Computed values

| Compound | Space group | Case | Functional | Remark | Result | experiment |
|---|---|---|---|---|---|---|
| tetragonal rutile SnO₂ | - | V(Sn)–Hᵢ pair | HSE06 | v_Sn–H_i can rearrange into a lower defect; v_Sn(-4) may not be converged; v_Sn can rearrange into a lower defect | binding energy (positive if they attract) (v_Sn(-4) + H_i(+1) → v_Sn–H_i(-3)) 3.37 eV | - |
| Sr2Ti7O16 | R-3 | at 300 K | r²SCAN | - | frequency below which heat is carried (50%) 82 cm-1; frequency below which heat is carried (90%) 341 cm-1 | - |
| SnS₂ | Pnnm, #58 | - | optB88-vdW | - | calculated band gap 0.23 eV | SnS2 (hexagonal, P-3m1): band gap 2.3 eV |
| LiBeP | P4/nmm, #129 | - | r²SCAN | - | strongest infrared line 430 cm-1; strongest infrared line's intensity 1037 km/mol; total infrared intensity 1804 km/mol; highest polar longitudinal frequency 638 cm-1 | - |
| In₀.₄₄Sn₀.₂₈Al₀.₂₁Ga₀.₀₇O₁.₆₄ glass | - | - | r2SCAN with HSE06's shift | a learned potential made the glass | refractive index at 633 nm 2.011 | - |
| Al0.875Ga0.125As0.9375P0.0625/In0.0625Al0.4375Ga0.5As0.1875P0.8125 on GaAs(001) | - | - | HSE06 + SOC | - | electron barrier from the first layer into the second -0.118 eV; hole barrier from the first layer into the second -0.031 eV; calculated first layer's gap 1.982 eV; calculated second layer's gap 1.833 eV | - |
| Ba2CuAlF9 | P21 | - | HSE06 | - | electronic permittivity 2.27; refractive index 1.51; birefringence 0.014; reflectance below the gap 0.041; electronic polarisability 12.9 Å³ per formula unit | - |
| chalcopyrite AgGaS₂ | I4̄2d, #122 | - | r²SCAN | without LO-TO splitting | highest zone-center phonon frequency 358 cm⁻¹ | highest zone-centre phonon 368 cm⁻¹ (a transverse E mode) |